We ran PBEsol on NiCo6Al (P4/mmm) and found that its volume is 10.7 Å³ per atom.
We ran r2SCAN+rVV10 on Br₈In₃PbTl₃ (R-3m) and found that its volume is 37.7 Å³ per atom.
We ran EAM (force field) on Ta5Mo4 (I4/mmm) and found that its volume is 16.8 Å³ per atom.
When Nb₃SeTe (Cmcm) is calculated with r2SCAN+D3(BJ), the volume is 21.0 Å³ per atom.
We ran r²SCAN on AgLa₃S₇Si (P6₃) and found that its volume is 23.1 Å³ per atom. As measured, it has a volume of 22.67 Å³/atom (293 K, diffraction).
When Al₄Pt₂V (R-3m) (+3% uniaxial strain parallel to [1-100]) is calculated with SevenNet-l3i5 (machine-learned potential) (remark: not the ground state), the volume is 15.6 Å³ per atom.
When HfZr5Rh6 (C2/m) is calculated with r²SCAN, the volume is 18.0 Å³ per atom.
When Al₂Pd₃Zn (P4/mmm) is calculated with HSE06, the volume is 14.2 Å³ per atom.
When CuTi₄ (I4/m) is calculated with r²SCAN, the volume is 16.0 Å³ per atom.
When ordered In₀.₂₅Ga₀.₅Al₀.₂₅P (I-4) is calculated with HSE06, the volume is 21.6 Å³ per atom.
We ran r²SCAN on ZrNb5C6 (C2/m) and found that its volume is 11.5 Å³ per atom.
When Ti2W (I4/mmm) is calculated with r2SCAN+SOC, the volume is 16.5 Å³ per atom.
We ran r²SCAN on MgRu (I4₁22) and found that its volume is 17.4 Å³ per atom.
We ran MACE-MPA-0 (machine-learned potential) on thortveitite-type Sc2Ge2O7 (C2/m) and found that its volume is 12.9 Å³ per atom.
When ordered MgIn₁.₅Ga₀.₅O₄ (R-3m) is calculated with r2SCAN+D4, the volume is 12.1 Å³ per atom.
We ran PBE+D3 on HoNiSb (F-43m) and found that its volume is 20.4 Å³ per atom. In experiments on it, the volume is 20.74 Å³/atom (diffraction).
When B₃HO₅ (P2₁) is calculated with r²SCAN, the volume is 7.1 Å³ per atom.
We ran PBEsol on MgPt₆Sn (P4/mmm) and found that its volume is 15.5 Å³ per atom.
We ran r²SCAN on BCo₇Pd₂ (Cmcm) and found that its volume is 11.3 Å³ per atom.
When MgTe (R3m) is calculated with LDA, the volume is 32.3 Å³ per atom. When MgTe (P63mc) is measured, the volume is 32.42 Å³/atom (diffraction).
We ran SCAN on Sc2BiSbO8 (Immm) and found that its volume is 12.3 Å³ per atom.
We ran r2SCAN+U on a randomly mixed alloy of NiₓCu₁₋ₓO (x = 0.75) (Fm-3m) and found that its volume is 9.2 Å³ per atom.
We ran r²SCAN on tetragonal S₂Si and found that its volume is 22.4 Å³ per atom. In experiments on S2Si (I-42d), the volume is 21.34 Å³/atom (diffraction).
We ran PBEsol on KP₃ (I4/mcm) and found that its volume is 29.1 Å³ per atom.
When BCuMgRh₂ (P4/mmm) is calculated with r²SCAN, the volume is 13.0 Å³ per atom.
When C₂Hf₂NV (Imm2) is calculated with r2SCAN+SOC, the volume is 11.2 Å³ per atom.
We ran r²SCAN on As₂EuHfO₈ (C2) and found that its volume is 14.7 Å³ per atom.
We ran r2SCAN+SOC on Ba₅Ga (P4/mmm) and found that its volume is 54.7 Å³ per atom.
When Kr (Fm-3m) is calculated with PBEsol+D3(BJ)-ATM+SOC, the volume is 46.1 Å³ per atom.
When ordered Al₀.₅Ga₀.₅N (P3m1) is calculated with AM05, the volume is 11.0 Å³ per atom.
We ran r²SCAN on MgO₄SnZn (Imma) and found that its volume is 11.7 Å³ per atom.
When Nb₁₂Pt₃Rh (Pmmm) is calculated with r²SCAN, the volume is 17.2 Å³ per atom.